DFT results

At the r2SCAN+rVV10 level, monoclinic YS$_{2}$H$_{2}$Cl (space group No. 11) shows an atomic volume of 18.3 Å^3/atom. At the MS0 level, tetragonal B$_{4}$P$_{2}$BiSb (space group No. 115) shows an atomic volume of 15.0 Å^3/atom. At the MS-PBEl level, orthorhombic ordered Hf$_{0.5}$Zr$_{0.25}$Ti$_{0.25}$O$_{2}$ (space group No. 35) shows an atomic volume of 12.2 Å^3/atom. According to DFT (PBEsol), tetragonal MgK$_{2}$H$_{4}$ (space group No. 139) has an atomic volume of 15.2 Å^3/atom. Experiment gives it a volume of 15.82 Å³/atom (diffraction). According to r2SCAN+rVV10, triclinic CuAg$_{2}$AsO$_{4}$ (space group No. 1) has an atomic volume of 13.2 Å^3/atom. According to DFT (r2SCAN), Sillén-type BaBiO2Br (space group Cmcm) has an atomic volume of 23.4 Å^3/atom. At the hybrid DFT (HSE06) level, monoclinic Cu$_{2}$SiS$_{3}$ (+1.2% uniaxial strain along [001]) shows an atomic volume of 17.9 Å^3/atom. At the DFT (r2SCAN) level, tetragonal BaTe$_{3}$ (space group No. 113) shows an atomic volume of 36.2 Å^3/atom. At the optB86b-vdW level, orthorhombic Ru$_{2}$Si (space group No. 62) shows an atomic volume of 13.1 Å^3/atom. At the r2SCAN+D3(BJ) level, trigonal RuHfBr$_{6}$ (space group No. 162) shows an atomic volume of 28.9 Å^3/atom. At the r2SCAN+rVV10 level, triclinic C$_{12}$H$_{9}$BrN$_{2}$O (space group No. 2) shows an atomic volume of 10.3 Å^3/atom. At the rev-vdW-DF2 level, trigonal GeBi$_{2}$Sb$_{2}$Te$_{7}$ (space group No. 164) shows an atomic volume of 32.5 Å^3/atom. According to r2SCAN-L, hexagonal PtAu$_{5}$ (space group No. 189) has an atomic volume of 17.7 Å^3/atom. At the r2SCAN+U level, monoclinic Pd₃CoNa₄O₈ (space group C2/m) shows an atomic volume of 11.4 Å^3/atom. According to PET-OMAD-S (machine-learned potential), tetragonal Mg$_{4}$CaGe$_{3}$ (space group No. 123) has an atomic volume of 21.7 Å^3/atom. According to PET-OMat-S (machine-learned potential), tetragonal WV$_{2}$Ge$_{2}$ (space group No. 127) has an atomic volume of 14.6 Å^3/atom.